| crystal | symmetry | system | theory | remark | mean atomic volume [Å3/atom] | experimental value |
|---|---|---|---|---|---|---|
| Al₅TaTi₆ | Cmmm, no. 65 | - | DFT-r2SCAN | - | 16.3 | - |
| SnRaLiNaSe₄ | I-4, no. 82 | - | DFT-PBEsol | - | 28.5 | - |
| Ga₄InN₅ | R3m, no. 160 | - | PET-OMat-S (machine-learned potential) | - | 12.6 | - |
| perovskite TiYO₃ | - | - | vdW-DF-cx | - | 11.3 | volume 11.55 Å³/atom (293 K, diffraction) |
| GaInFe₄ | P-3m1, no. 164 | superlattice period 2 + 2 | DFT (LDA) | - | 12.4 | - |
| AlIr₂Sr₂Si | P4mm, no. 99 | - | DFT-r2SCAN | - | 23.7 | - |
| RhZr₄N₂ | I4/mmm, no. 139 | - | DFT-r2SCAN | - | 15.3 | - |
| KSnO(PO4) | Pna21 | - | DFT-r2SCAN | - | 14.6 | - |
| cubic titanium tetrabromide | - | - | BLYP | it relaxed far from the starting structure | 219.5 | volume 35.67 Å³/atom (diffraction) |
| NiRu₂Nb | P4/mmm, no. 123 | (100) biaxial strain, ε = -3.6% | SevenNet-0 (machine-learned potential) | - | 13.9 | - |
| HfSe | P-6m2, no. 187 | - | DFT-r2SCAN | - | 19.3 | - |
| Ru₃Ba₆O₁₂Cl₂ | P-3m1, no. 164 | - | DFT-r2SCAN | - | 19.3 | volume 18.99 Å³/atom (diffraction) |
| Ba5SrO6 | C2/m | - | DFT-r2SCAN | - | 20.6 | - |
| CuPtSr₂ | P2₁/m, no. 11 | - | DFT-r2SCAN | - | 27.1 | - |
| alpha-gadolinium sesquisulfide | - | - | DFT-HSE06 | - | 22.2 | volume 22.06 Å³/atom (293 K, diffraction) |
| Al₂Ga₂N₃As | Pmm2, no. 25 | - | SevenNet-l3i5 (machine-learned potential) | doubtful: it relaxed to a cell whose proportions differ from the given one's by over 8% | 13.5 | - |
| Zn₃CoZr₄ | P4/mmm, no. 123 | - | DFT-r2SCAN | - | 17.9 | - |
| AlZn₃Mg₂ | R-3m, no. 166 | (0001) biaxial strain, ε = -1.6% | DFT-PBEsol | - | 16.4 | - |
| MgTiPt4Ga2 | Amm2 | - | DFT-PBEsol | - | 15.2 | - |
| MgZnCuInS4 | I-4 | - | DFT-r2SCAN | - | 21.1 | - |
| Sn₄Au₄Sr₃Ba | C2/m, no. 12 | - | DFT (LDA) | doubtful: it relaxed to a cell whose proportions differ from the given one's by over 8% | 26.2 | - |
| CuSc₆P₂ | P-62m, no. 189 | - | DFT-r2SCAN | - | 19.2 | - |
| ZnPtCa | P6₃/mmc, no. 194 | - | DFT-r2SCAN | - | 20.7 | - |
| MoMg₃ | P4/nmm, no. 129 | - | DFT-r2SCAN | - | 20.8 | - |